First-principles data

Li₂BaCd₂Ge₂ (space group R3̄m, No. 166) | PET-MAD-S 1.6 (machine-learned potential) | formation energy -0.5 eV/atom
film of Nb₅Se₄(100) (I4/m) on LaYO₃(100) (Pnma) | r2SCAN+rVV10 | shortest distance across 1.92 Å | interface dipole 1.03 eV
CsCaInBr₆ (space group P312, No. 149) | r2SCAN+rVV10 | energy above hull 48 meV/atom | cohesive energy 3.28 eV/atom | density 3.57 g/cm³
Ge(SeO₃)₂ (space group Pa3̄, No. 205) | DFT (r2SCAN) | volume 13 Å³/atom
C10H10AuCl5N2 (space group Ibam) | r2SCAN+rVV10 | distance to the next valence band 0.03 eV
As₂₃Te₁₁Se₆₆ glass | r2SCAN+rVV10 (remark: a learned potential made the glass) | density 4.532 g/cm³ | Young's modulus 14.738 GPa | mean coordination 2.270 | mean bond length 2.453 Å | formation energy 0.023 eV/atom
B27 TiSi | vdW-DF2 | lattice constant a 6.686 Å | lattice constant b 3.682 Å | lattice constant c 5.070 Å [measured: a = 6.55, b = 3.64, c = 4.99 Å (published cell of synthetic TiSi, on the paper's own axes)]
Mo2SSe2Te (space group Cm), sheet, 1 layer | r2SCAN+D3(BJ) | cleavage energy 0.4 J/m2
MgZnS2 (space group P3m1) | DFT (r2SCAN) | mean phonon frequency (Mg) 272 cm-1 | mean phonon frequency (Zn) 141 cm-1 | mean phonon frequency (S) 254 cm-1
KAg₂ReBr₈ (space group P1̄, No. 2) | r2SCAN+rVV10 | mean Bader charge (K) 0.87 e | mean Bader charge (Ag) 0.58 e | mean Bader charge (Re) 1.48 e | mean Bader charge (Br) -0.44 e
GeAs2O4 (space group P21/c), Se on As's site, site 4e at 0.38 0.14 -0.0, in the growth that favours it most | r2SCAN with HSE06 band edges | formation energy with Fermi level in mid gap 2.29 eV
bixbyite In₂O₃, titanium–zinc defect pair (TiIn–ZnIn) | PBE0 (remark: the host may rearrange around Ti_In–Zn_In(+2)) | transition level above valence band (+2/+1) 0.61 eV
Sr₉Ge₃N₂ (space group P3̄m1, No. 164) | DFT (r2SCAN) | electrons outside the atoms per formula unit 0.42
CdSn₀.₆₅Si₀.₃₅As₂ (space group I4̄2d, No. 122), random-alloy phase | r2SCAN+rVV10 | formation energy -0.2 eV/atom
film of Pt₂Si(112) (I4/mmm) on YB₂(101̄1) (P6/mmm), fit 3 | r2SCAN+rVV10 | work of separation 2.92 J/m² | shortest distance across 2.23 Å | contact potential 2.04 eV
NbAu₄Ag (space group P4/mmm, No. 123) | AM05 (remark: doubtful: it includes the strain energy of another functional's geometry) | formation energy -0.1 eV/atom